First-principles data

| Formula | Space group | Case | experiment | Method | Remark | Result |
|---|---|---|---|---|---|---|
| Ga-Ni compound Ga3Ni2 | P-3m1 | - | - | PBEsol | - | resistivity at 300 K 7 μΩ cm |
| In6Te4Se5 | Cm | - | - | PBE | - | volume 33 Å³/atom |
| rubidium calcium magnesium hydride (Rb2CaMgH6) | Fm-3m | - | - | HSE06 | - | calculated band gap 4.4 eV |
| LuCmO3 | R3c | - | - | r2SCAN | - | density 10.67 g/cm³; energy above competing phases 36 meV/atom; cohesive energy 6.97 eV/atom |
| Lu2Rh3Ge5 | C2/c | - | - | r2SCAN | - | volume 17 Å³/atom |
| hexagonal BaVS3 | P63/mmc | - | - | r2SCAN | - | magnetic moment 0.2 μB/atom |
| Sr2CdWO6 | P21/c | - | - | r2SCAN+rVV10 | - | density 6.97 g/cm³; energy above competing phases -9 meV/atom; cohesive energy 5.76 eV/atom |
| hcp Cd | P63/mmc | +1.5% shear strain between [0001] and [11-20] | unstrained Cd (hcp, P63/mmc): electron–phonon coupling constant = 0.38 | PBEsol | - | lowest optical phonon at the zone centre (negative if imaginary) 39.15 cm⁻¹; electron-phonon coupling constant λ 0.460; electrons' mean free path at 300 K 15.53 nm |
| magnesium iron fluoride (MgFe2F6) | P-1 | - | - | r2SCAN+U | - | density 3.95 g/cm³; energy above competing phases 15 meV/atom |
| NiTeI | P42/mmc | - | - | r2SCAN | - | density 6.44 g/cm³; energy above competing phases 43 meV/atom; cohesive energy 2.97 eV/atom; states at Fermi level 0.34 per eV per atom |
| gallium indium nitride (GaInN2) | P3m1 | - | - | r2SCAN | - | volume 14 Å³/atom |
| Föppl-structure dilithium peroxide | - | at 1.5 GPa | LiO (P63/mmc) at ambient pressure: volume = 8.47 Å³/atom (diffraction) | PET-MAD-S 1.6+D3(BJ) (machine-learned potential) | - | volume 8 Å³/atom |
| Fe3O2Br5 | Pmn21 | - | - | r2SCAN+U+rVV10 | - | density 3.92 g/cm³; energy above competing phases 137 meV/atom |
| PSF3 (trifluorophosphine sulfide) | R3m | - | - | r2SCAN+D4 | - | density 1.82 g/cm³; energy above competing phases 22 meV/atom |
| copper manganese bromide (CuMnBr4) | P-42c | - | - | r2SCAN+rVV10 | the magnetic order is undecided | magnetic moment 0.7 μB/atom |
| NaCl-type tin monoarsenide | - | at 4.5 GPa | - | WC | - | density of states within about 0.2 eV of the Fermi level 0.303 states/eV per atom; mean Fermi velocity 15.33 10⁵ m/s |
| epsilon-dititanium nitride | P42/mnm | - | - | WC | - | density of states within about 0.2 eV of the Fermi level 0.487 states/eV per atom |
| LiZnVO4 (lithium zinc vanadate) | Cmcm | - | LiZnVO4 (spinel, Fd-3m): density = 4.34 g/cm³ (high-pressure spinel form, X-ray density) | r2SCAN | - | density 3.96 g/cm³; energy above competing phases 87 meV/atom; cohesive energy 4.96 eV/atom |
| B2AsSb | R3m | -0.75% uniaxial strain along [0001] | - | RPBE | - | electron effective mass 0.31 m_e |
| layered lithium cobalt dioxide | R-3m | +1.5% biaxial strain in the (0001) plane | unstrained LiCoO2 (R-3m): volume = 8.06 Å³/atom (diffraction) | PBEsol | - | volume 8 Å³/atom |
| C11b niobium disilicide | - | - | NbSi2 (hexagonal, P6222): density = 5.7 g/cm³ (298 K) | r2SCAN+rVV10 | - | density 5.66 g/cm³; energy above competing phases 115 meV/atom; cohesive energy 5.92 eV/atom; states at Fermi level 0.28 per eV per atom |
| IrRhAl2 | P3m1 | - | - | LDA | - | formation energy -0.3 eV/atom |
| vanadium fluoride (V2F5) | C2/c | - | - | r2SCAN+rVV10 | - | density 3.97 g/cm³; energy above competing phases -3 meV/atom; cohesive energy 5.24 eV/atom; states at Fermi level 0.55 per eV per atom |
| indium aluminum nitride (InAlN2) | P3m1 | - | Al0.5In0.5N (alloy, wurtzite, P63mc): optical gap = 2.56 eV (film, sputtered on sapphire, degenerate n-type 10^20-10^21 cm-3, Burstein-Moss shifted) | PBE+D3 | - | calculated smallest direct gap 0.927 eV |